DFT results

* hexagonal TiTe (titanium monotelluride) (P6<sub>3</sub>/mmc): r2SCAN+rVV10 magnetic moment per atom 0.0 Bohr magnetons per atom
* orthorhombic Pb<sub>2</sub>Y(001) (Cmcm): r2SCAN vacuum work function 3.7 eV
* LaGeSi (F222): PBEsol near-Fermi-level density of states (DOS, window half-width ≈ 0.4 eV) 0.469 states/eV per atom
* trigonal SnPbCdSe<sub>3</sub> (P3m1), using the MgPbSnSe<sub>3</sub> cell parameters: LDA calculated VBM–CBM gap 0.0 eV
* 2H-BaMnO3 (P63/mmc), start: r²SCAN: G0W0@r2SCAN fundamental gap from single-shot GW on top of r²SCAN 3.94 eV, spin-conserving E<sub>g</sub>^dir (G0W0/r²SCAN) 4.15 eV, spin splitting of the conduction band edge (r2SCAN+G0W0) 0.00 eV, valence band edge spin splitting (G0W0 on r2SCAN) 0.00 eV
* tetragonal B<sub>2</sub>AsSb (P-4m2): HSE06@PBE calculated VBM–CBM gap 1.4 eV
* PbFCl-type barium fluorobromide: HSE06 calculated minimum direct band gap 6.07 eV; vs measured: optical gap = 7.6 eV (excitation spectrum threshold)
* tetragonal perovskite strontium zirconate: r2SCAN relative mass loss Δm/m<sub>0</sub> for the first O<sub>2</sub> release step 18.8 %
* B2 AlIr: r2SCAN (remark: without LO-TO splitting) highest-frequency Γ mode without LO–TO splitting 295 cm^-1
* hexagonal AcH<sub>3</sub> (actinium trihydride) (P6<sub>3</sub>/m): r2SCAN+rVV10 cell volume per atom 18 Å³/atom
* cubic K<sub>2</sub>PtH<sub>6</sub> (potassium hexahydridoplatinate) (Fm-3m), V<sub>H</sub><sup>0</sup>, supercell of 36 atoms: PBE0@PBE calculated HOMO-LUMO gap 2.422 eV, net spin magnetic moment per cell 1 Bohr magnetons, largest on-site spin moment 0.289 Bohr magnetons
* TaWMo2 (Fm-3m): PET-MAD-S 1.6 (machine-learned potential) lowest optical phonon frequency at Γ (imaginary shown as negative) 144.4 cm^-1
* tetragonal AgAl<sub>3</sub> (P4/mmm), using the Ru<sub>3</sub>Ag cell parameters: PBEsol bulk modulus B<sub>0</sub> 169 GPa
* tetragonal CaLi<sub>2</sub>C<sub>3</sub> (I4/mmm): r2SCAN+rVV10 E<sub>f</sub> -0.2 eV per atom
* tetragonal Na<sub>5</sub>RbO<sub>3</sub> (I-4m2): r2SCAN cell volume per atom 19 Å³/atom
* SrAl2Se4 (I422): r2SCAN calculated Kane energy at the minimum direct band gap 0.00 eV